DFT results

When GaTeBr in Cmc21 is calculated with r2SCAN+rVV10, the bulk modulus divided by modulus of rigidity is 1.51, the compressional wave velocity is 2.79 km s⁻¹, the shear wave velocity is 1.66 km s⁻¹, the mean sound speed is 1.83 km s⁻¹, the ΘD is 174 K and the glass limit of κ_lat is 0.35 W/m-K.
When MnSrO2Br in Cmcm, No. 63 is calculated with r2SCAN+U, the magnetic moment is 0.00 μ_B/atom.
We ran r2SCAN meta-GGA on Cu3Zn2Ga in Cmmm (remark: metallic, and in good metals electrons carry most of the heat) and found that its bulk modulus divided by modulus of rigidity is 3.72, its compressional wave velocity is 4.60 km s⁻¹, its shear wave velocity is 2.05 km s⁻¹, its mean sound speed is 2.31 km s⁻¹, its ΘD is 295 K and its glass limit of κ_lat is 0.89 W/m-K.
We ran r2SCAN meta-GGA on Ga2Cu2Sc in Immm, No. 71 (remark: metallic, and in good metals electrons carry most of the heat) and found that its bulk modulus divided by modulus of rigidity is 1.92, its compressional wave velocity is 5.16 km s⁻¹, its shear wave velocity is 2.86 km s⁻¹, its mean sound speed is 3.19 km s⁻¹, its ΘD is 383 K and its glass limit of κ_lat is 0.99 W/m-K.
We ran r2SCAN meta-GGA on BaCuZn in C2/m and found that its imaginary part of the interband dielectric function at 0.5 eV is 80, its imaginary part of the interband dielectric function at 0.75 eV is 47, its imaginary part of the interband dielectric function at 1 eV is 30, its imaginary part of the interband dielectric function at 1.25 eV is 25, its imaginary part of the interband dielectric function at 1.5 eV is 18 and its imaginary part of the interband dielectric function at 2 eV is 12.
When Sc2S3 in P-3m1, No. 164 is calculated with HSE06 hybrid DFT, the computed smallest direct gap is 3.32 eV and the computed Eg^SOC is 2.51 eV. Experiment gives Sc2S3 (Fddd) a band gap of 2.8 eV and a band gap of 2.53 eV (powder, diffuse reflection spectroscopy).
We ran r2SCAN meta-GGA on Sc2Mg3Al3 in Pm and found that its unscreened Drude plasma frequency ħω_p is 3.94 eV, its minimum unscreened ħω_p over polarizations is 3.36 eV, its energy of the lowest plasmon mode is 13.48 eV, its negative of the ratio of the real to the imaginary part of the permittivity at 633 nm is 0.21, its solar absorptance αs (opaque) is 39 % and its daylight transmittance of a 10 nm film is 22 %.
We ran HSE06 hybrid DFT on Mg5CdS6 in P3m1, No. 156 and found that its bulk modulus is 60 GPa.
When Sr4AsSe2I in P2/m, No. 10 is calculated with MS2 (remark: doubtful: it includes the strain energy of another functional's geometry), the formation energy per atom is -1.84 eV/atom.
We ran r2SCAN+U on ZrNiMgO4 in P2/c, No. 13 (remark: the magnetic order is undecided) and found that its max. atomic moment is 1.69 Bohr magnetons, its μ0M is 0.19 T and its energy change from FM to the most stable non-FM ordering is -1 meV per magnetic atom.
We ran r2SCAN meta-GGA on Hf2CN in P4/mmm, No. 123 and found that its 450 nm reflectance is 20 %, its 550 nm reflectance is 34 %, its 633 nm reflectance is 59 % and its 650 nm reflectance is 64 %.
When TaGeSi in P3212, No. 153 is calculated with r2SCAN meta-GGA, the absorption cross section per unit volume of a small sphere in water from 400 to 700 nm is 6.8 μm²/μm³ and the absorption cross section per unit volume of a small sphere in water from 700 to 1350 nm is 3.7 μm²/μm³.
We ran r2SCAN meta-GGA on Ga3Ni2Dy in P6/mmm, No. 191 and found that its mean atomic volume is 15.4 A^3/atom.
We ran r2SCAN meta-GGA on Zr3HfAs4 in P3m1, No. 156 and found that its shear modulus is 71.1 GPa, its elastic modulus is 180 GPa, its Poisson ratio is 0.27, its ρ is 7.68 g/cc, its bulk modulus B is 128 GPa and its universal anisotropy index A^U is 0.88.
We ran r2SCAN+rVV10 with HSE06 band edges on a bilayer with ZrNCl on top of phosphorene (remark: this method failed a lab check: barrier for holes) and found that its ΔEv (bottom layer relative to the top layer) is 2.026 eV.
We ran HSE06 hybrid DFT on La on Zr's site next to La on Zr's site in monoclinic ZrO2 in P21/c (remark: the host may rearrange around La_Zr–La_Zr(+2); the host may rearrange around La_Zr–La_Zr(0)) and found that its (0/2+) level relative to the valence band maximum is 0.30 eV and its (0/2+) level's depth below the conduction band minimum is 4.91 eV.
We ran r2SCAN meta-GGA on the 193Ir Mössbauer spectrum of Ir3ErB2 in P6/mmm, No. 191 and found that its Ir Mössbauer shift δ (w.r.t. Ir metal) is 0.03 mm/s.
When MnSmCsSe3 in Cmcm, No. 63 (for T = 600 K) is calculated with r2SCAN+rVV10, the κL ∥ a (within one 100 nm grain) is 0.93 W/m-K, the single-grain lattice thermal conductivity κl (b axis, 100 nm grain) is 0.28 W/m-K and the intragranular κ_lat along the c axis (grain size 100 nm) is 0.60 W/m-K.
We ran r2SCAN+rVV10 on fcc Pd(111) on top of emplectite BiCuS2(001) and found that its d_min (film–substrate) is 2.29 Å and its interfacial dipole shift is 0.0953 eV.
We ran r2SCAN+rVV10 on the Ir(001)/scheelite-structured LiYF4(112) interface (remark: this method failed a lab check: a work of adhesion's change between two substrates) and found that its W_sep is 0.55 J/m^2, its work of adhesion (limited to the metal's work of cohesion) is 0.55 J/m^2 and its angle of contact is 148 °.
When MnCr7 in R-3m, No. 166 is calculated with r2SCAN meta-GGA, the shear modulus is 108 GPa, the elastic modulus is 225 GPa, the Poisson ratio is 0.04, the ρ is 6.59 g/cc, the bulk modulus B is 81.0 GPa and the universal anisotropy index A^U is 0.01.
When Cs2BaZn2Se4 in C2/m is calculated with DFT (PBEsol), the mean atomic volume is 32.0 A^3/atom.
When Se2O in C2, No. 5 is calculated with HSE06+D3 (remark: doubtful: it relaxed to a cell whose proportions differ from the given one's by over 8%), the computed direct gap Eg,dir is 2.833 eV, the modulus of rigidity (Hill average) is 10.21 GPa, the Young's modulus (Voigt–Reuss–Hill average) is 25.26 GPa, the Poisson's ratio (Voigt–Reuss–Hill average) is 0.237, the longitudinal sound velocity vl (polycrystalline) is 2.610 km s⁻¹ and the polycrystalline transverse sound velocity is 1.532 km s⁻¹.
When Sn2Zn2La in Cmcm, No. 63 is calculated with r2SCAN meta-GGA, the 450 nm reflectance is 59 %, the 550 nm reflectance is 62 %, the 633 nm reflectance is 60 % and the 650 nm reflectance is 60 %.
We ran r2SCAN + spin-orbit coupling on IrScGe in Pnma, No. 62 (remark: The undoped crystal's own electrons and holes change the coefficient by 10 μV/K or more up to 10²¹ per cm³ at 300 K, up to 10²¹ at 600 K and up to 10²¹ at 900 K, and the second set's often at heavier doping and lower temperature too. Those values, of which some even have their sign reversed, hang on the overlap, and on giving electrons and holes the same relaxation time. HSE06 gives these bands no gap) and found that its σc/τ (undoped, 300 K) is 74 ×10¹⁸ per Ω m s, its σc/τ (undoped, 600 K) is 75 ×10¹⁸ per Ω m s and its σc/τ (undoped, 900 K) is 78 ×10¹⁸ per Ω m s.
We ran r2SCAN meta-GGA on the 193Ir Mössbauer spectrum of IrTiSr3O7 in I4mm, No. 107 and found that its Ir Mössbauer shift δ (w.r.t. Ir metal) is -1.22 mm/s.
We ran PET-OMat-S (machine-learned potential) on WPtNi2Ge2 in P4mm (remark: without LO-TO splitting) and found that its highest Γ-point phonon frequency is 279 1/cm.
We ran r2SCAN meta-GGA on Pd2ZnBi in P4/mmm and found that its 450 nm reflectance is 59 %, its 550 nm reflectance is 61 %, its 633 nm reflectance is 66 % and its 650 nm reflectance is 67 %.
When rhombohedral InSe is calculated with r2SCAN+rVV10, the vibrational free energy at 50 K is 23 meV/atom, the vibrational free energy at 100 K is 16 meV/atom, the vibrational free energy at 200 K is -10 meV/atom, the vibrational free energy at 298 K is -48 meV/atom, the vibrational free energy at 600 K is -208 meV/atom and the vibrational free energy at 1000 K is -479 meV/atom.
When ZnCdBe2Se4 in P3m1, No. 156 is calculated with r2SCAN meta-GGA, the lowest Γ-point phonon frequency excluding acoustic modes (imaginary reported as negative) is 34.38 1/cm, the one-third of the trace of the high-frequency dielectric tensor is 6.018 and the orientationally averaged refractive index in the long-wavelength limit is 2.453.
We ran G0W0 with spin-orbit coupling on CdMgSeS in P3m1, No. 156 and found that its computed electronic band gap is 2.80 eV.
When AlAu6Sr in P4/mmm, No. 123 is calculated with r2SCAN meta-GGA, the CIE L* is 87, the color coordinate a* is -2, the b* is 18 and the chroma (C*ab) is 18.